- Rh5AuC4 (No. 147): r2SCAN calculated bandgap energy 0.00 eV
- ordered CaAl0.5Ga3.5 (No. 21): PBEsol calculated bandgap energy 0.00 eV
- YZrGa6 (No. 123): r2SCAN calculated bandgap energy 0.00 eV
- Pb2Y2O7 (No. 227): HSE06 calculated bandgap energy 2.32 eV
- LuNb3(PO4)6 (No. 146): HSE06 calculated bandgap energy 4.59 eV
- Ba2YCoO5 (No. 14): r²SCAN+U calculated bandgap energy 1.95 eV
- Ra3Nb2S7 (No. 139): HSE06 calculated bandgap energy 0.00 eV
- tetragonal perovskite potassium manganese fluoride (No. 140): HSE06 calculated bandgap energy 5.20 eV
- Al2CTe (No. 122): DD-r²SCANH calculated bandgap energy 1.56 eV
- Ba2ZnV2O8 (No. 14): vdW-DF-cx calculated bandgap energy 3.48 eV
- AuAg6Zn2 (No. 12): HSE06 calculated bandgap energy 0.00 eV
- Mg4CdHgCu2Se8 (No. 6): HSE06 calculated bandgap energy 0.00 eV
- NaLiSe (P42/mmc): r2SCAN calculated bandgap energy 3.20 eV
- MgSi(P1−xAsx)2 (x = 0.75) (No. 122), random-alloy phase: HSE06 calculated bandgap energy 1.82 eV
- Ac2MnScS6 (P21/c): r2SCAN calculated bandgap energy 0.15 eV
- BaZn3Sb3 (No. 176): r²SCAN+rVV10 calculated bandgap energy 0.00 eV
- C14H14AgN5O3 (No. 13): r²SCAN+rVV10 calculated bandgap energy 1.81 eV
- Ba2BiFeO6 (Fm-3m): HSE06 calculated bandgap energy 1.12 eV
- scheelite lutetium niobate (No. 88): r2SCAN calculated bandgap energy 4.22 eV
- La3Pt4Ge4 (Immm): r2SCAN calculated bandgap energy 0.00 eV
- W2RuCu (No. 123): WC calculated bandgap energy 0.00 eV
- La4SnTe2Se (P2/m): HSE06 calculated bandgap energy 0.00 eV
- Ba3Os2RuRh3P6 (No. 22): r²SCAN+SOC calculated bandgap energy 0.00 eV
- Ba3Si2B6O16 (No. 2): HSE06 calculated bandgap energy 7.45 eV
- Sn2Te3 (R-3m), on the lattice of Pt2Te3: HSEsol calculated bandgap energy 0.00 eV
- K2AgRhBr6 (No. 164): HSE06 calculated bandgap energy 2.26 eV
- Sn2SSeTe2 (No. 5): HSE06 calculated bandgap energy 1.01 eV
- BaZnO2 (Pna21), (110) surface, 9.6 Å film: HSE12 calculated bandgap energy 2.86 eV
- CsYSe3O8 (P-1): HSE06 calculated bandgap energy 5.18 eV
- NaLiZnS2 (No. 156), (0001) plane strained biaxially by +0.75%: rSCAN calculated bandgap energy 2.38 eV; vs experiment: unstrained NaLiZnS2 (alloy, P-3m1): band gap = 3.41 eV (UV-Vis transmission)
- calcium metavanadate (No. 60): r2SCAN calculated bandgap energy 2.71 eV
- N-niobium pentoxide: LDA calculated bandgap energy 1.80 eV; vs experiment: Nb2O5 (phase not stated): band gap = 3.48 eV